Calculated properties

Task: estimate the r²SCAN+U result for Mg5NiO6 (No. 12).
Answer: isochoric heat capacity (50 K) 7 J/(mol K), isochoric heat capacity (100 K) 53 J/(mol K), isochoric heat capacity (200 K) 164 J/(mol K), isochoric heat capacity (298 K) 223 J/(mol K), isochoric heat capacity (600 K) 277 J/(mol K) and isochoric heat capacity (1000 K) 290 J/(mol K)

Task: estimate the r²SCAN+rVV10 result for BiCO3 (No. 166).
Answer: isochoric heat capacity (50 K) 26.5 J/(mol K), isochoric heat capacity (100 K) 51.5 J/(mol K), isochoric heat capacity (200 K) 71.0 J/(mol K), isochoric heat capacity (298 K) 82.5 J/(mol K), isochoric heat capacity (600 K) 104.5 J/(mol K) and isochoric heat capacity (1000 K) 115.5 J/(mol K)

Task: estimate the r²SCAN result for strontium mononitride (SrN) (No. 12).
Answer: isochoric heat capacity (50 K) 11.0 J/(mol K), isochoric heat capacity (100 K) 25.8 J/(mol K), isochoric heat capacity (200 K) 39.0 J/(mol K), isochoric heat capacity (298 K) 43.4 J/(mol K), isochoric heat capacity (600 K) 47.4 J/(mol K) and isochoric heat capacity (1000 K) 48.8 J/(mol K)

Q: What does r²SCAN give for AgS2O7 (P-1)?
A: The isochoric heat capacity (50 K) is 44 J/(mol K), the isochoric heat capacity (100 K) is 81 J/(mol K), the isochoric heat capacity (200 K) is 130 J/(mol K), the isochoric heat capacity (298 K) is 163 J/(mol K), the isochoric heat capacity (600 K) is 213 J/(mol K) and the isochoric heat capacity (1000 K) is 234 J/(mol K).

Task: estimate the r²SCAN result for Na4Cd2Si3O10 (C2/c).
Answer: isochoric heat capacity (50 K) 65 J/(mol K), isochoric heat capacity (100 K) 160 J/(mol K), isochoric heat capacity (200 K) 281 J/(mol K), isochoric heat capacity (298 K) 346 J/(mol K), isochoric heat capacity (600 K) 428 J/(mol K) and isochoric heat capacity (1000 K) 456 J/(mol K)

Task: estimate the r²SCAN result for La2Pd2O7 (Fd-3m).
Answer: isochoric heat capacity (50 K) 33 J/(mol K), isochoric heat capacity (100 K) 88 J/(mol K), isochoric heat capacity (200 K) 173 J/(mol K), isochoric heat capacity (298 K) 217 J/(mol K), isochoric heat capacity (600 K) 257 J/(mol K) and isochoric heat capacity (1000 K) 268 J/(mol K)

Task: estimate the r²SCAN result for La2Zr2O5Se2 (No. 139).
Answer: isochoric heat capacity (50 K) 52 J/(mol K), isochoric heat capacity (100 K) 128 J/(mol K), isochoric heat capacity (200 K) 204 J/(mol K), isochoric heat capacity (298 K) 234 J/(mol K), isochoric heat capacity (600 K) 262 J/(mol K) and isochoric heat capacity (1000 K) 270 J/(mol K)

Task: estimate the r²SCAN result for sodium tetrasulfide (No. 122).
Answer: isochoric heat capacity (50 K) 0.96 k_B per atom, isochoric heat capacity (100 K) 1.83 k_B per atom, isochoric heat capacity (200 K) 2.50 k_B per atom, isochoric heat capacity (298 K) 2.74 k_B per atom, isochoric heat capacity (600 K) 2.92 k_B per atom and isochoric heat capacity (1000 K) 2.97 k_B per atom
Experiment gives NaS2 (I-42d) a heat capacity of 152.2 J/(mol K) for Na2S4 (298.15 K).

Q: What does r²SCAN give for Ba2Ho(BO3)2Cl (P21/m)?
A: The isochoric heat capacity (50 K) is 60 J/(mol K), the isochoric heat capacity (100 K) is 122 J/(mol K), the isochoric heat capacity (200 K) is 182 J/(mol K), the isochoric heat capacity (298 K) is 215 J/(mol K), the isochoric heat capacity (600 K) is 264 J/(mol K) and the isochoric heat capacity (1000 K) is 284 J/(mol K).

Task: estimate the r²SCAN+U result for Cu2NiO3 (No. 59).
Answer: isochoric heat capacity (50 K) 16.8 J/(mol K), isochoric heat capacity (100 K) 51.0 J/(mol K), isochoric heat capacity (200 K) 99.0 J/(mol K), isochoric heat capacity (298 K) 121.2 J/(mol K), isochoric heat capacity (600 K) 141.6 J/(mol K) and isochoric heat capacity (1000 K) 146.4 J/(mol K)

Task: estimate the r²SCAN+rVV10 result for Al2Te5 (No. 87).
Answer: isochoric heat capacity (50 K) 77.7 J/(mol K), isochoric heat capacity (100 K) 121.8 J/(mol K), isochoric heat capacity (200 K) 154.7 J/(mol K), isochoric heat capacity (298 K) 164.5 J/(mol K), isochoric heat capacity (600 K) 172.2 J/(mol K) and isochoric heat capacity (1000 K) 173.6 J/(mol K)

Q: What does r²SCAN+rVV10 give for tantalum disulfide (TaS2) (No. 166)?
A: The isochoric heat capacity (50 K) is 15.0 J/(mol K), the isochoric heat capacity (100 K) is 34.2 J/(mol K), the isochoric heat capacity (200 K) is 57.9 J/(mol K), the isochoric heat capacity (298 K) is 66.3 J/(mol K) and the isochoric heat capacity (600 K) is 72.6 J/(mol K).
In experiments on TaS2 (P-3m1), the heat capacity is 76.71 J/(mol K) (295 K, calorimetry).